First-principles data

r²SCAN run on YbIn2S4 in Cccm finished: number of electrons in occupied 3p states per S atom = 4.7, VBM-referenced center of mass of the occupied S 3p partial DOS = -4.30 eV
r2SCAN+rVV10 run on CsEuBr3 in #62, (010) surface plane, outermost layer half a plane of CsBr, subsurface Br, from the bulk band edges finished: VBM depth below vacuum = 2.73 eV
r²SCAN run on MoPAs in #36, (001) biaxial strain, ε = -0.75% finished: distance from phosphorus to the furthest atom in its first coordination sphere = 2.489 Å, perpendicular strain ε_⊥ along the (001) normal = 0.519 %
r²SCAN run on Y3NiAl3Si2 in #189 finished: lightness in the CIE L*a*b* color space = 76, CIE 1976 a* coordinate = -2, CIELAB b* = 0.00, metric chroma C*_ab = 2
r²SCAN run on Er2CoGa8 in P4/mmm finished: free-carrier plasma energy without interband screening = 5.19 eV, minimum unscreened plasma energy over polarizations = 3.37 eV, energy of the lowest plasmon mode = 14.83 eV, plasmonic figure of merit −ε′/ε″ at 633 nm = 0.11, solar absorptance at zero transmittance = 35 %, daylight transmission at 10 nm thickness = 14 %
r2SCAN+rVV10 run on interface between Cu (001) and YF3 (111) (remark: this method failed a lab check: a work of adhesion's change between two substrates) finished: work of separation = 0.59 J/m2, min(W_sep, 2γ_metal) = 0.59 J/m2, equilibrium wetting angle θ_eq = 135 °
r²SCAN run on NiPd4Al5 in #123 finished: shortest Ni–Al bond length = 2.52 Å, shortest Pd–Al bond length = 2.63 Å
r²SCAN run on Nb7B6C3 in #65, (021) surface plane, outermost layer Nb, subsurface Nb and C and, on the other side, outermost layer Nb, subsurface B finished: mean surface excess energy per unit area = 3.48 J/m2, isotropic part of the mean tensile surface stress = 1.9 N/m
r2SCAN+rVV10 run on AuTa2Se6 in #12 finished: calculated band gap with SOC = 0.00 eV
PBEsol run on Pt2NiCu3 in #12, (100) surface plane, film thickness 15.6 Å finished: N(E) within ~0.2 eV of E_F = 0.699 states/eV per atom
r²SCAN run on ZrCuSiAs-type LaZnAsO finished: ρ = 6.43 g cm⁻³, ΔE vs. competing phases = -130 meV atom⁻¹, cohesive energy E_c = 4.86 eV atom⁻¹
r²SCAN run on rock-salt YP in Fm-3m finished: cell volume per atom = 22.9 Å^3/atom; vs experiment: volume = 22.57 Å³/atom (diffraction)
vdW-DF-C09 run on FeCoPtNi in #10, (100) biaxial strain, ε = +1% finished: net spin moment = 1.36 μB/atom; vs experiment: unstrained Fe0.25Co0.25Ni0.25Pt0.25 (alloy, Fm-3m): saturation moment per atom = 1.464 μB (magnetization isotherm at 50 K)
r²SCAN run on SrIn3 in #63 finished: Im ε_inter at ħω = 0.5 eV = 55, Im ε_inter at ħω = 0.75 eV = 53, Im ε_inter at ħω = 1 eV = 46, Im ε_inter at ħω = 1.25 eV = 33, Im ε_inter at ħω = 1.5 eV = 27, Im ε_inter at ħω = 2 eV = 31
r2SCAN+rVV10 run on (H3O)HSO4 in #19 finished: V_zz at the S nucleus = 4.20 ×10²¹ V/m², S quadrupolar asymmetry parameter η_Q = 0.06, absolute value of eQV_zz/h at the sulfur nucleus = 7.04 MHz, highest NQR transition frequency for S = 3.52 MHz
HSE06 + SOC run on AuAlS2 in #166, positive charge carriers (holes) finished: (S²σ/τ)_max at T = 300 K = 27 ×10¹⁰ W/(m K² s), (S²σ/τ)_max at T = 600 K = 92 ×10¹⁰ W/(m K² s), (S²σ/τ)_max at T = 900 K = 140 ×10¹⁰ W/(m K² s)
r²SCAN run on L12 ScIr3 finished: cell volume per atom = 15.0 Å^3/atom
r2SCAN+rVV10 with HSE06 band edges run on Ba3Sr3Sb2N2 in #194, C on the Sb site (C_Sb), Wyckoff 2a (0, 0, 0), at the chemical potential limit that most favors the defect finished: formation energy in the +1 charge state with the Fermi level at the valence band maximum = 3.06 eV, formation energy in the 0 charge state with the Fermi level at the valence band maximum = 3.49 eV, formation energy in the -1 charge state with the Fermi level at the valence band maximum = 4.33 eV
r²SCAN run on YP5 in #11 finished: net spin moment = 0.00 μB/atom
r2SCAN+rVV10 run on BaLa2Te4 in #62 finished: dE_g/dP = -82.5 meV/GPa, calculated band gap volume deformation potential = 3.17 eV, calculated dE_g^dir/d ln V = 3.17 eV, B = 38.5 GPa
r²SCAN run on MgCdS2 in #115 finished: modulus of rigidity (G) = 19 GPa, Young modulus = 51 GPa
r²SCAN run on Cu2CdGeS2Se2 in #42 finished: lattice constant a = 7.947 Å, lattice parameter b = 7.973 Å, unit-cell parameter c = 10.79 Å, ρ = 5.189 g cm⁻³, mean nearest-neighbour distance = 2.342 Å
r²SCAN run on SrPd4Te2 in #136 finished: R at λ = 450 nm = 45 %, R at λ = 550 nm = 46 %, R at λ = 633 nm = 50 %, R at λ = 650 nm = 50 %
HSE06 run on V3S4 in #176 finished: N(E) within ~0.4 eV of E_F = 0.244 states/eV per atom